DFT results

Calculations on ScNi4Cu (space group F-43m) with DFT (r2SCAN) (remark: the magnetic order is undecided) yield a largest atomic magnetic moment of 0.26 Bohr magnetons, a spontaneous magnetization of 0.14 T, an absolute value of the spin polarization at EF of 36 % and a min(E_non-FM) − EFM of 1 meV per magnetic atom. With DFT (r2SCAN), we obtain for B2 HfCo a largest atomic magnetic moment of 1.44 Bohr magnetons, a spontaneous magnetization of 0.35 T, an absolute value of the spin polarization at EF of 63 % and a min(E_non-FM) − EFM of 34 meV per magnetic atom. With DFT (r2SCAN), we obtain for K5HfO3N (space group P-1) a largest atomic magnetic moment of 0.19 Bohr magnetons, a spontaneous magnetization of 0.00 T and a min(E_non-FM) − EFM of -18 meV per magnetic atom. Calculations on K3Na2Sr3Nb4Mo4O24 (space group C2) with DFT (r2SCAN) (remark: the magnetic order is undecided) yield a largest atomic magnetic moment of 0.62 Bohr magnetons, a spontaneous magnetization of 0.03 T and an absolute value of the spin polarization at EF of 10 %. Calculations on MnCoGe2 (space group P2_1) with DFT (r2SCAN) yield a largest atomic magnetic moment of 2.74 Bohr magnetons, a spontaneous magnetization of 0.00 T, an absolute value of the spin polarization at EF of 0.00 % and a min(E_non-FM) − EFM of -17 meV per magnetic atom. Calculations on tetragonal BiFeO3 with r²SCAN+U yield a largest atomic magnetic moment of 3.73 Bohr magnetons, a spontaneous magnetization of 0.00 T and a min(E_non-FM) − EFM of -139 meV per magnetic atom. In experiments on BiFeO3 (R3c), the saturation magnetisation is 0.0146 T (nanostructure, 300 K, weak ferromagnetism, nanocrystalline film, from hysteresis loop). In experiments on BiFeO3 (R3c), the ordered moment is 3.9 μB (for Fe, give or take 0.2, including the spin that spreads onto neighbouring oxygen, at 5 K, by inelastic neutron scattering, on a single crystal). Calculations on Eu3Au (space group Pnma) with DFT (r2SCAN) yield a largest atomic magnetic moment of 6.96 Bohr magnetons, a spontaneous magnetization of 1.93 T, an absolute value of the spin polarization at EF of 53 % and a min(E_non-FM) − EFM of 49 meV per magnetic atom. Calculations on Ni3GeS5 (space group P3m1) with r²SCAN+rVV10 yield a largest atomic magnetic moment of 1.43 Bohr magnetons, a spontaneous magnetization of 0.04 T and an absolute value of the spin polarization at EF of 75 %. Calculations on zinc-blende CoO (space group F-43m) with r²SCAN+U yield a largest atomic magnetic moment of 2.44 Bohr magnetons, a spontaneous magnetization of 0.00 T and a min(E_non-FM) − EFM of -90 meV per magnetic atom. Measurements on CoO (NaCl type, Fm-3m) find an ordered moment of 3.8 μB (for Co, extrapolated to 0 K).